Computed values

## YV3O9 (yttrium vanadium oxide) (P21/m)
HSE results
computed bandgap: 4.28 eV

## SnGe4 (tin germanide) (R3m)
GGA-PBEsol results
single-crystal elastic constant C33: 122.2 GPa
single-crystal elastic constant C44: 33.54 GPa
ν_VRH: 0.248
Vickers hardness predicted by an empirical model: 5.449 GPa
polycrystalline longitudinal sound velocity: 4.466 km s⁻¹
transverse acoustic velocity v_T in polycrystalline form: 2.585 km s⁻¹

## Sr4BiNTe (I4mm), holes
r2SCAN+SOC results
remark: The undoped crystal's own electrons and holes change the coefficient by 10 μV/K or more up to 10¹⁸ per cm³ at 900 K, and the second set's often at heavier doping and lower temperature too. Those values hang on the gap, and on giving electrons and holes the same relaxation time. r2SCAN usually makes a gap too narrow. HSE06 gives these bands a gap of 0.94 eV
max. power factor/τ (T = 300 K): 3.7 ×10¹⁰ W/(m K² s)
max. power factor/τ (T = 600 K): 13 ×10¹⁰ W/(m K² s)
max. power factor/τ (T = 900 K): 27 ×10¹⁰ W/(m K² s)

## LaScTeO6 (P-31c), (10-10) surface, ending in Sc (out of ScTe) over 2 O, 2 O, Te (out of ScTe) and 2 O
r²SCAN results
γ_surf: 1.27 J/m²

## β-RbSmMo2O8, H interstitial
r2SCAN with HSE06 band edges results
no. of unpaired electrons for defect charge +1: 0.00
no. of unpaired electrons for defect charge 0: 1
no. of unpaired electrons for defect charge -1: 0.00

## 2H-WS2 (P63/mmc), interstitial Li
r2SCAN+rVV10 with HSE06 band edges results
(+/0) charge transition level above the VBM: 1.50 eV
(+/0) charge transition level below the CBM: 0.08 eV

## VMoAs4 (vanadium molybdenum arsenide) (Cm)
r²SCAN results
Curie temperature (Tc): 96 K
mean-field transition temperature T_MF: 137 K
Curie–Weiss temperature: 137 K
magnon bandwidth: 159 meV

## Sr3W2O9 (strontium tungsten oxide) (C2/c), vanadium-on-W substitution
HSE results
(2+/+) charge transition level above the VBM: 0.71 eV
(2+/+) charge transition level below the CBM: 3.59 eV
(+/-) charge transition level above the VBM: 1.33 eV
(+/-) charge transition level below the CBM: 2.97 eV
(-/2-) charge transition level above the VBM: 3.33 eV
(-/2-) charge transition level below the CBM: 0.96 eV

## FeSb2F12 (P-1)
r2SCAN+U+rVV10 results
unsigned on-site spin magnetic moment (Fe, w/ SOC): 3.49 μ_B

## film of fcc Cu(100) on tetragonal BaTiO3(100)
r2SCAN+rVV10 with HSE06 band edges results
remark: this method failed a lab check: a barrier's change between two metals on one substrate
electron barrier height: 0.120 eV
hole barrier height: 3.16 eV

## MgSb2S4 (C2/m)
r2SCAN+rVV10 results
formation energy from the elements: -0.70 eV per atom

## Ba-Au-In compound Ba5AuIn4 (P4/mmm)
r²SCAN results
unscreened free-carrier plasma energy ħω_p: 3.84 eV
smallest eigenvalue of the unscreened plasma frequency tensor: 3.19 eV
lowest plasmon energy: 8.83 eV
plasmonic quality factor −ε_1/ε_2 at 633 nm: 0.58
solar absorptivity of the opaque material: 38 %
daylight transmittance of a 10 nm film: 36 %

## LaSbS2F2 (Pmn21), (001)-plane biaxial strain: +2.25%
r²SCAN results
cell volume per atom: 20.2 Å³ per atom

## LuScO3 (Pnma)
r²SCAN results
E_hull: 43 meV per atom
atomization energy per atom: 7.19 eV per atom
D_calc: 7.48 g/cc

## BaSrSi2 (barium strontium silicide) (Amm2)
r²SCAN results
nearest-neighbour Si–Si distance: 2.49 Å
shortest Sr–Si bond length: 3.31 Å
shortest Ba–Si bond length: 3.36 Å

## hexagonal LaCu2(10-10) grown on rhombohedral InGaZnO4(11-20)
r2SCAN+rVV10 results
shortest distance across the interface: 2.18 Å
interface dipole barrier: -1.45 eV

## FeCoPI (Pmm2), two-dimensional crystal, 2-layer stack
rev-vdW-DF2 results
cleaving energy: 0.62 J/m²

## Y2SnI2 (yttrium tin iodide) (P-3m1)
r2SCAN+rVV10 results
n(Y 4d) per atom summed over filled states: 1.9
Y 4d-band center vs. VBM (occupied states): -2.56 eV
n(Sn 5s) per atom summed over filled states: 1.4
Sn 5s-band center vs. VBM (occupied states): -7.05 eV
n(Sn 5p) per atom summed over filled states: 3.3
Sn 5p-band center vs. VBM (occupied states): -1.40 eV

## La-Zn-Au-Ag compound LaZnAuAg (R3m)
GGA-PBEsol results
lowest q = 0 optical phonon frequency ν_opt (minus sign if imaginary): 58.88 1/cm
ρ_ab (phonon-limited, 300 K): 37.76 μΩ cm
300 K lattice-scattering resistivity along c: 116.8 μΩ cm
electron-phonon coupling constant λ: 0.896
electron mean free path (EMFP) at 300 K: 2.614 nm

## Ni-Pt-Al compound Ni3PtAl4 (R3)
r²SCAN results
ρλ product along the least favorable axis: 29.7 ×10⁻¹⁶ Ω m²

## ZrTiN (C2/m), neutral N interstitial, 36-atom cell, from the pure elements
PET-MAD-S 1.6 (machine-learned potential) results
ΔE_f: -3.79 eV

## Cs2FeVS4 (cesium iron vanadium sulfide) (Fddd)
r2SCAN+rVV10 results
E_hull: 0.0 meV per atom
atomization energy per atom: 4.27 eV per atom
D_calc: 3.58 g/cc

## ThCr2Si2-type GdIr2Si2, (001)-plane biaxial strain: -2%
GGA-PBEsol results
unit-cell parameter a: 3.963 Å
lattice parameter c: 10.10 Å
D_calc: 12.52 g/cc
average nearest-neighbor distance ⟨d_NN⟩: 2.510 Å
distance from silicon to the closest atom in its first coordination shell: 2.373 Å
largest Si–ligand distance in the first coordination shell: 2.438 Å
measured: unstrained GdIr2Si2 (I4/mmm): a = 4.06, c = 9.93 Å (X-ray diffraction)

## silver indium tungsten oxide (P2/c)
HSE results
computed smallest direct gap: 3.59 eV
computed band gap with SOC: 3.43 eV
measured: AgInW2O8 (P2/c): band gap 3.12 eV (nanostructure, UV-vis diffuse reflectance)